Computed values

GFN1-xTB (tight binding) predicts that TiSe2 (R3m) (remark: doubtful: it relaxed to a cell whose proportions differ from the given one's by over 8%) has a lowest optical phonon at the zone centre (negative if imaginary) of 67.78 cm⁻¹.
r²SCAN gives a Th$_{2}$N$_{2}$S(11$\bar{2}$0) slab (P$\bar{3}$m1) (12.0 Å film) a surface energy of 1.3 J/m2.
r²SCAN predicts that Hf3Ru4Sb (R-3m) has a states at the Fermi level of 0.48 per eV per atom.
r²SCAN predicts that lanthanum magnesium gold phosphide (LaMgAuP$_{2}$) (P3m1) has a rms displacement along one axis at 0 K (La) of 0.035 Å, a rms displacement along one axis at 0 K (Mg) of 0.059 Å, a rms displacement along one axis at 0 K (Au) of 0.042 Å and a rms displacement along one axis at 0 K (P) of 0.050 Å.
r²SCAN gives V4MnRu (Cmmm) a quadrupole coupling size (Ru) of 25.7 MHz and a highest NQR line (Ru) of 7.69 MHz.
TPSS gives MnPd2In (Fm-3m) (at 10 GPa) a density of states within about 0.2 eV of the Fermi level of 0.455 states/eV per atom, a mean Fermi velocity of 7.128 10⁵ m/s, a spin polarisation near the Fermi level of -22.15 % and a largest spin moment on one atom of 3.819 μB. As measured, MnPd2In (Fm-3m) at ambient pressure has an ordered moment of 4.3 μB (powder, for Mn, neutron diffraction).
r²SCAN predicts that Na6VO5Br (F-43m) has an electrons per atom (filled shells, V 3d) of 3.0, a band centre from the valence band top (filled shells, V 3d) of -4.00 eV, an electrons per atom (filled shells, O 2p) of 5.1, a band centre from the valence band top (filled shells, O 2p) of -2.33 eV, an electrons per atom (filled shells, Br 4p) of 5.7 and a band centre from the valence band top (filled shells, Br 4p) of -2.33 eV.
r2SCAN+U gives iron platinum oxide (FePtO$_{2}$) (R$\bar{3}$m) an electrons per atom (filled shells, Fe 3d) of 5.7, a band centre from the Fermi level (filled shells, Fe 3d) of -7.36 eV, an electrons per atom (filled shells, Pt 5d) of 8.6, a band centre from the Fermi level (filled shells, Pt 5d) of -2.73 eV, an electrons per atom (filled shells, O 2p) of 5.1 and a band centre from the Fermi level (filled shells, O 2p) of -5.50 eV.
r²SCAN predicts that In$_{3}$PAs$_{2}$ (P4/mmm) has a density of states within about 0.2 eV of the Fermi level of 0.406 states/eV per atom.
r²SCAN predicts that Sc$_{3}$Rh$_{2}$PtGa$_{3}$ intermetallic (P$\bar{6}$2m) has a states at the Fermi level per eV per atom of its element (Sc 3d) of 0.73, a states at the Fermi level per eV per atom of its element (Rh 4d) of 0.42, a states at the Fermi level per eV per atom of its element (Pt 5d) of 0.22, a states at the Fermi level per eV per atom of its element (Ga 4s) of 0.039 and a states at the Fermi level per eV per atom of its element (Ga 4p) of 0.64.
r²SCAN predicts that BaSrIn$_{4}$ intermetallic (P$\bar{6}$m2) has an interband ε2 (3 eV) of 12 and an interband ε2 (5 eV) of 3.1.
PBEsol gives C$_{12}$H$_{10}$Cl$_{2}$CdN$_{2}$O$_{4}$ (P$\bar{1}$) a computed band gap of 2.4 eV.
r2SCAN+rVV10 gives a film of Ta$_{5}$Si$_{3}$ (101) on K$_{3}$P (10$\bar{1}$0) (remark: this method failed a lab check: work of separation) a work of separation of 1.37 J/m².
r²SCAN gives zirconium titanium oxide (ZrTiO$_{4}$) (C2/m) an electron density of states mass of 4.8 m_e, an effective density of conduction states at 300 K of 2.6e+20 per cm³, a distance to the next conduction band of 0.06 eV, a hole mass of 4.3 m_e, a hole density of states mass of 6.6 m_e and an effective density of valence states at 300 K of 4.2e+20 per cm³.
HSE06+SOC gives electrons in BiGa$_{3}$(BO$_{3}$)$_{4}$ (R32) a highest power factor over relaxation time (300 K) of 13 ×10¹⁰ W/(m K² s), a highest power factor over relaxation time (600 K) of 17 ×10¹⁰ W/(m K² s) and a highest power factor over relaxation time (900 K) of 19 ×10¹⁰ W/(m K² s).
LAK predicts that Zn5Si2O8(O2) (C2221) has a computed excess of the least direct gap over the band gap in LAK of 0.03 eV.
r2SCAN+rVV10 gives lithium plutonium iodide (Li$_{2}$PuI$_{6}$) (P$\bar{3}$1m) a hole mass (in the ab plane) of 2.8 m_e and a hole mass (along c) of 11 m_e.
r²SCAN gives Sr$_{4}$Mg$_{3}$Al$_{5}$ intermetallic (P6$_{3}$/mmc) a reflectance (450 nm) of 61 %, a reflectance (550 nm) of 64 %, a reflectance (633 nm) of 63 % and a reflectance (650 nm) of 63 %.
r²SCAN gives Mg$_{7}$Al intermetallic (Fm$\bar{3}$m) a computed band gap of 0.0 eV.
r2SCAN with HSE06 band edges gives N on Sn's site in MgSnN2 (I-42d) a transition level above valence band (+1/0) of 2.02 eV and a transition level below conduction band (+1/0) of 0.16 eV.
r²SCAN predicts that BaPbScTaO6 (R3m) has an energy above competing phases of 8 meV/atom.
r²SCAN predicts that rhodium vanadium oxide (RhVO$_{4}$) (P$\bar{4}$2$_{1}$m) has a computed band gap of 0.3 eV.
r²SCAN gives Hf$_{3}$TaRh$_{2}$ intermetallic (P4/mmm) an elastic constant (C11) of 236 GPa, an elastic constant (C12) of 177 GPa, an elastic constant (C13) of 130 GPa, an elastic constant (C33) of 241 GPa, an elastic constant (C44) of 70.4 GPa and an elastic constant (C66) of 75.4 GPa.
LDA predicts that a sheet of Sb$_{6}$S$_{3}$Se$_{2}$Te$_{4}$ (Cm) (1 layer) (remark: doubtful) has a surface electron affinity of 4.7 eV.